wurtz-stannite Cu2CdSiSe4, F-for-Se substitution, Wyckoff site 4b, x = 0.23, y = 0.16, z = 0.64
functional: r2SCAN with HSE06 band edges
remark: further charges may be stable
transition level ε(+/−) measured from the VBM: 1.54 eV
transition level ε(+/−) measured down from the CBM: 0.03 eV

tetragonal Ba2Sc2Sn2O [No. 139]
functional: MACE-MPA-0 (machine-learned potential)
Hill shear modulus: 24.59 GPa
VRH Young's modulus: 61.40 GPa
elastic modulus C11: 69.32 GPa
elastic modulus C12: 42.72 GPa
elastic modulus C13: 22.50 GPa
elastic modulus C33: 58.66 GPa

monoclinic Rb3AgNi2F9 [No. 12]
functional: r2SCAN+U
Rb 4p orbital occupancy per atom: 6.0
VBM-referenced center of mass of the occupied Rb 4p partial DOS: -8.12 eV
Ag 4d orbital occupancy per atom: 9.4
VBM-referenced center of mass of the occupied Ag 4d partial DOS: -2.36 eV
Ni 3d orbital occupancy per atom: 8.1
VBM-referenced center of mass of the occupied Ni 3d partial DOS: -2.12 eV

sphalerite ZnTe
functional: HSE06
frequency of the most intense Raman mode above 50 cm⁻¹ calculated with HSE06: 174 1/cm
HSE06-calculated scattering efficiency S of the strongest Raman band above 50 cm⁻¹: 5.0 10⁻⁹ per cm and steradian
HSE06 differential Raman cross section per unit volume summed over all non-LO lines above 50 cm⁻¹: 5.0 10⁻⁹ per cm and steradian
area of the dominant Raman line normalised to that of the whole spectrum, from the HSE06 hybrid functional: 100 %
HSE06 maximum zone-center phonon frequency without the non-analytical term correction: 174 1/cm
measured: highest zone-centre phonon 177 cm⁻¹ (zinc blende, single crystal, 300 K, off-resonance Raman)

Sr2MnZrS5 [Cmc21], at 300 K
functional: r2SCAN
50% thermal conductivity accumulation frequency: 42 1/cm
90% thermal conductivity accumulation frequency: 137 1/cm

trigonal ordered AlP0.5As0.25Sb0.25 [No. 156], (11-20) facet, 10.0 Å thick film
functional: PBEsol+D3(BJ)
remark: doubtful: it includes the strain energy of another functional's geometry
surface formation energy: 0.89 J/m²

cubic Cs3RhH6 [No. 225]
functional: r2SCAN
ΔE_f: -0.39 eV atom⁻¹

rhombohedral NiGeO3 [No. 148]
functional: r2SCAN+U
O 2p orbital occupancy per atom: 5.1
VBM-referenced center of mass of the occupied O 2p partial DOS: -2.99 eV

monoclinic Cs3BiPu2Te6 [No. 12]
functional: r2SCAN+rVV10
Cs 5p orbital occupancy per atom: 6.0
VBM-referenced center of mass of the occupied Cs 5p partial DOS: -8.80 eV
Bi 6s orbital occupancy per atom: 2.0
VBM-referenced center of mass of the occupied Bi 6s partial DOS: -10.54 eV
Bi 6p orbital occupancy per atom: 2.4
Pu 6d orbital occupancy per atom: 2.0

Mg4Ta2Ni3Pd3 [P4/mmm]
functional: PBEsol
remark: without LO-TO splitting
highest Γ-point phonon frequency: 356 1/cm

tetragonal Sr2H2BrI [No. 99]
functional: r2SCAN
minimum optical phonon frequency ω_min at the Γ point (imaginary modes negative): 69.25 1/cm
mean electronic dielectric constant ε_∞: 3.777
directionally averaged long-wavelength refractive index: 1.943
linear birefringence (e-ray index minus o-ray index): -0.006

triclinic Ag7AlF12 [No. 2]
functional: r2SCAN
separation of the two highest valence bands in the VBM spin channel: 0.00 eV

rhombohedral Cd4MnS5 [No. 160]
functional: r2SCAN+rVV10
separation of the two highest valence bands in the VBM spin channel: 0.05 eV

monoclinic ordered K0.4Li0.6I [No. 12]
functional: r2SCAN+rVV10
mean net atomic charge of K from Bader analysis: 0.84 e
mean net atomic charge of Li from Bader analysis: 0.90 e
mean net atomic charge of I from Bader analysis: -0.87 e

tetragonal Ba4H4ICl3 [No. 99]
functional: r2SCAN+rVV10
effective mass of conduction electrons within the a–b plane: 0.45 m_e
c-axis electron effective mass: 3.7 m_e

SrSbAs [P21/m]
functional: r2SCAN+rVV10
unsigned quadrupole coupling constant (QCC) of Sb: 138 MHz
Sb NQR frequency ν_NQR (highest line): 41.4 MHz
arsenic electric field gradient (V_zz): 30.2 ×10²¹ V/m²
As quadrupolar asymmetry parameter η_Q: 0.01
unsigned quadrupole coupling constant (QCC) of As: 227 MHz
As NQR frequency ν_NQR (highest line): 114 MHz

tetragonal Ag2VSe4 [No. 111]
functional: r2SCAN+rVV10
E_exf: 19.3 meV/Å²
per-atom exfoliation energy: 96 meV/atom
exfoliation energy E_exf referenced to a more stable stacking sequence: 22.0 meV/Å²
monolayer density of states at the Fermi level: 0.70 per eV per atom
monolayer WF: 5.83 eV

orthorhombic CsKAuSb [No. 40]
functional: PBEsol
remark: doubtful
mean electronic dielectric constant ε_∞: 7.713
directionally averaged long-wavelength refractive index: 2.777

tetragonal RhAu2Zn4 [No. 139]
functional: r2SCAN
product of resistivity and electron mean free path along the least favourable axis: 9.78 ×10⁻¹⁶ Ω m²

rhombohedral MgHfO3 [No. 148]
functional: r2SCAN
electron band mass: 2.80 m_e

ThSiO4 [P21/c]
functional: HSE06
computed bandgap: 6.92 eV

BaPd2SnSe4 [I-42m]
functional: r2SCAN+rVV10
mean net atomic charge of Ba from Bader analysis: 1.46 e
mean net atomic charge of Pd from Bader analysis: 0.08 e
mean net atomic charge of Sn from Bader analysis: 1.16 e
mean net atomic charge of Se from Bader analysis: -0.70 e

K0.5Ag0.5TaO3/LaGaO3 on SrTiO3(001)
functional: a dielectric-dependent hybrid + spin-orbit coupling
remark: this method failed a lab check: barrier for electrons
barrier height for electrons going from K0.5Ag0.5TaO3 to LaGaO3: 1.919 eV

orthorhombic CsHoZnTe3 [No. 63], geometry from r2SCAN plus rVV10 nonlocal correlation
functional: LC-ωPBE
remark: 4f levels left out
computed bandgap: 6.34 eV
measured: band gap 2.12 eV (approximate value)